DFT results

| Crystal | Symmetry | System | Theory | Remark | Result | experimental value |
|---|---|---|---|---|---|---|
| KAuS2O8 | P-1 | - | HSE06 | - | volume 15.0 Å³/atom | KAuS2O8 (C2/c): volume 13.87 Å³/atom (diffraction) |
| 4H-SiC(0001̄)/LaZn interface | - | - | r²SCAN with HSE06 band edges | this method failed its lab check | electron barrier 2.06 eV; hole barrier 1.08 eV | - |
| Cu3NiO5 | P63/mmc | - | r²SCAN+U | - | formation energy -0.72 eV/atom | - |
| AuAg₂TlBr₆ | P1 | - | r²SCAN+rVV10 | - | formation energy -0.39 eV/atom | - |
| SrHgSn | P63mc | - | r²SCAN+rVV10 | - | calculated band gap 0.00 eV | - |
| SnInPd | F4̄3m | - | r²SCAN | - | mean Bader basin volume (Pd) 21.4 Å³; mean Bader basin volume (In) 20.9 Å³; mean Bader basin volume (Sn) 24.0 Å³ | - |
| amorphous Zr66Ni34 | - | - | r²SCAN | a learned potential made the glass; this method failed its lab check | total thermal conductivity (100 K) 2.01 W/(m K); total thermal conductivity (150 K) 2.83 W/(m K); total thermal conductivity (200 K) 3.60 W/(m K); total thermal conductivity (250 K) 4.37 W/(m K); total thermal conductivity (400 K) 6.67 W/(m K); total thermal conductivity (500 K) 8.21 W/(m K) | - |
| Zr₃Hf₂P₂Te₄ | R3̄m | - | r²SCAN+rVV10 | - | calculated layer band gap 0.00 eV | - |
| Zn₇Ru₉Sb₈ | Fm3̄m | neutral Zn vacancy (VZn), 4b site (0.5, 0.5, 0.5), under Zn-rich conditions | r²SCAN | - | unrelaxed formation energy 1.61 eV; change of net moment 0.0 μB | - |
| MgSrBaAs₂ | Cmc2₁ | - | r²SCAN+rVV10 | - | energy above hull 0.0 meV/atom; cohesive energy 3.72 eV/atom; density 4.40 g/cm³ | - |
| AlAgSc₂ | P4/mmm | - | r²SCAN | - | unscreened plasma energy of free electrons 3.92 eV; least unscreened plasma energy over polarisations 3.81 eV; lowest plasmon 12.53 eV; plasmonic quality −ε1/ε2 at 633 nm 0.37; sunlight absorbed by an opaque piece 44 %; daylight through a 10 nm film 30 % | - |
| a-Zn₀.₄₆Al₀.₂₇Hf₀.₁₅In₀.₁₂O₁.₃₄₅ | - | - | r²SCAN with HSE06's shift | a learned potential made the glass | refractive index at 633 nm 1.911 | - |
| La2P | I4/mmm | - | PBEsol | - | volume 26.0 Å³/atom | - |
| UY₃Li₃Se₈ | R3̄m | - | HSE06 | - | calculated band gap 2.28 eV | - |
| ordered Mg₀.₄Cd₀.₂Hg₀.₄Te | R3m | - | HSE06 | - | calculated smallest direct gap 0.901 eV | - |
| Pt₂CoRb₂Se₄ | C2/m | - | r²SCAN+rVV10 | - | mean Bader charge (Rb) 0.81 e; mean Bader charge (Co) 0.53 e; mean Bader charge (Pt) -0.13 e; mean Bader charge (Se) -0.47 e | - |
| corundum-type gallium oxide | - | Al at the Ga position (AlGa) | r²SCAN with HSE06 band edges | - | zero phonon line (electron capture at charge +1) 3.87 eV; relaxation energy (electron capture at charge +1) 1.35 eV; mean phonon energy (electron capture at charge +1) 56 meV; lower bound on the Huang Rhys factor (electron capture at charge +1) 24.1; classical barrier to nonradiative capture (electron capture at charge +1) 1.18 eV; emission peak if radiative (electron capture at charge +1) 2.53 eV | - |
| CuLaBaTeSe₂ | Cmcm | - | r²SCAN + SOC | The undoped crystal's own electrons and holes change the coefficient by 10 μV/K or more up to 10¹⁸ per cm³ at 900 K, and the second set's often at heavier doping and lower temperature too. Those values hang on the gap, and on giving electrons and holes the same relaxation time. r2SCAN usually makes a gap too narrow. HSE06 gives these bands a gap of 1.56 eV | undoped conductivity over relaxation time (a, 600 K) 7.8e-05 ×10¹⁸ per Ω m s; undoped conductivity over relaxation time (a, 900 K) 0.0067 ×10¹⁸ per Ω m s; undoped conductivity over relaxation time (b, 600 K) 1.9e-05 ×10¹⁸ per Ω m s; undoped conductivity over relaxation time (b, 900 K) 0.0017 ×10¹⁸ per Ω m s; undoped conductivity over relaxation time (c, 600 K) 3.2e-05 ×10¹⁸ per Ω m s; undoped conductivity over relaxation time (c, 900 K) 0.0028 ×10¹⁸ per Ω m s | - |
| AlNiPtHf | F4̄3m | - | RPA@r²SCAN | - | formation energy -0.83 eV/atom | - |
| BaPdAlSi2 | I-4m2 | - | r²SCAN | - | resistivity times mean free path along worst axis 30.3 ×10⁻¹⁶ Ω m² | - |
| trigonal magnesium bismuthide | - | Li interstitial (Liᵢ) | HSE06 | - | transition level above valence band (+1/0) 0.24 eV; transition level below conduction band (+1/0) 0.00 eV | - |
| FeTe₆O₁₃ | P1̄ | - | HSE06 | - | electronic permittivity 4.65; refractive index 2.16; birefringence 0.124; reflectance below the gap 0.134; electronic polarisability 38.1 Å³ per formula unit | - |
| CuAgMo₃Ti₃ | R3 | - | PBEsol | - | lowest optical phonon at the zone centre (negative if imaginary) 81.66 cm⁻¹ | - |
| Al₂Ag₄Y₃ | C2/m | - | r²SCAN | - | resistivity times mean free path along worst axis 23.1 ×10⁻¹⁶ Ω m² | - |